First-principles data

DFT (PBE) gives VNa3Se4 (I-43m, no. 217) a formation energy of -0.90 eV per atom.

As measured, Sb2S3 (Pnma) has a formation enthalpy of -0.2689 eV/atom (powder, 298 K, direct synthesis calorimetry). DFT (PBEsol) predicts that diantimony trisulfide (Sb2S3) (P21/m, no. 11) has a formation energy of -0.27 eV per atom.

r2SCAN meta-GGA predicts that potassium metaplumbate (K2PbO3) (Cmc21, no. 36) has a formation energy of -1.37 eV per atom.

DFT (PBE) predicts that KCaI3 (Cmcm) has a formation energy of -1.58 eV per atom.

DFT (PBEsol) gives GaScInN3 (I4mm) a formation energy of -0.65 eV per atom.

DFT (PBE) gives H2HfMoO6 (R-3, no. 148) a formation energy of -1.82 eV per atom.

MACE-MPA-0 (machine-learned potential) predicts that BeSTe4 (I-4, no. 82) has a formation energy of 0.11 eV per atom.

DFT (PBEsol) predicts that Al2RhTi (P4/mmm, no. 123) has a formation energy of -0.64 eV per atom.

DFT (PBEsol) gives BeLiAs (P4/nmm, no. 129) a formation energy of -0.49 eV per atom.

Measurements on CdCO3 (R-3c) find a formation enthalpy of -1.556 eV/atom. DFT (PBEsol) gives calcite-type cadmium(II) carbonate a formation energy of -1.42 eV per atom.

r²SCAN+rVV10 predicts that Li2(HF)2(HF2)2·H2O (C2, no. 5) has a formation energy of -1.94 eV per atom.

r2SCAN meta-GGA predicts that WMo2Te2O15 (P1) (no spin) has a formation energy of -1.61 eV per atom.